| crystal | symmetry | system | method | result | measured |
|---|---|---|---|---|---|
| Sr2TaN3 | C2/c | Ta vacancy | r2SCAN with HSE06 band edges | zero-phonon line for electron capture in charge state +1 1.83 eV; Franck–Condon shift for electron capture at charge +1 1.09 eV; vertical emission energy for radiative electron capture by the +1 state 0.74 eV; luminescence band width at 300 K for capture of an electron by the defect with charge +1 0.62 eV | - |
| ordered GaP0.8As0.2 | I-4, no. 82 | - | PBEsol | E_f -0.39 eV per atom | - |
| AsBaGaO | P63mc, no. 186 | negative charge carriers (e⁻) | r2SCAN + spin-orbit coupling | maximum PF/τ at 300 K 8.1 ×10¹⁰ W/(m K² s); maximum PF/τ at 600 K 16 ×10¹⁰ W/(m K² s); maximum PF/τ at 900 K 24 ×10¹⁰ W/(m K² s) | - |
| Hf3O8V | C2/m, no. 12 | - | r2SCAN | largest on-site spin moment 0.882 μ_B | - |
| ScH3 (scandium(III) hydride) | Fm-3m, no. 225 | - | r2SCAN | plasma frequency ωp 2.65 eV; rms electron group velocity at EF 2.93 ×10⁵ m/s; product of electrical resistivity ρ and carrier mean free path λ 27.1 ×10⁻¹⁶ Ω m² | - |
| wurtzite beryllium monoxide | - | complex of fluorine at the oxygen position and a beryllium vacancy | HSE06 | binding energy of the complex for Fermi energy at the valence band edge (positive if bound) 0.25 eV; binding energy of the complex for Fermi energy at mid-gap (positive if bound) 2.44 eV; binding energy of the complex for neutral pair from neutral constituents (positive if bound) 8.29 eV | - |
| AgGaSe2 | P-4m2 | +0.8% uniaxial strain along [110] | PBEsol | lowest ω_opt(Γ) (< 0 if imaginary) 38.87 1/cm; Tr(κL)/3 at 300 K 1.802 W/(m K); phonon thermal conductivity perpendicular to the c-axis at 300 K 2.025 W/(m K); c-axis lattice thermal conductivity at 300 K 1.354 W/(m K); Tr(κL)/3 at 300 K with zero isotopic mass variance 1.810 W/(m K) | unstrained AgGaSe2 (I-42d): thermal conductivity 1.1 W/(m K) (single crystal, in the basal plane), thermal conductivity 1 W/(m K) (single crystal, along c); unstrained AgGaSe2 (I-42d): thermal conductivity 1.1 W/(m K) (295 K, earlier value) |
| AuCTi3 | Cmcm, no. 63 | - | r2SCAN | PDOS(EF) of titanium 3d orbitals per eV per atom of Ti 0.88; PDOS(EF) of gold 5d orbitals per eV per atom of Au 0.13; PDOS(EF) of carbon 2p orbitals per eV per atom of C 0.056 | - |
| K3La2O6Y | C2/m, no. 12 | - | r2SCAN | energy above hull (E_hull) 9 meV atom⁻¹; cohesive energy (E_coh) 5.54 eV per atom; ρ_calc 4.53 g/cm³ | - |
| As4Sr3 | Fdd2, no. 43 | germanium at the arsenic position, site 16b at 0.09 0.5 0.0, in the growth that favours it most | r2SCAN+rVV10 with HSE06 band edges | E_f(q = +1, EF = E_VBM) 0.88 eV; E_f(q = 0, EF = E_VBM) 0.98 eV; E_f(q = -1, EF = E_VBM) 1.59 eV | - |
| BaBeO4Si | Cm, no. 8 | - | r2SCAN | energy above hull (E_hull) 8 meV atom⁻¹; cohesive energy (E_coh) 6.31 eV per atom; ρ_calc 4.14 g/cm³ | - |
| C2H6TeI2 (dimethyltellurium diiodide) | C2/c, no. 15 | - | r2SCAN+rVV10 | energy above hull (E_hull) 57 meV atom⁻¹; cohesive energy (E_coh) 3.32 eV per atom; ρ_calc 3.42 g/cm³; ΔEf with SOC -0.144 eV per atom | - |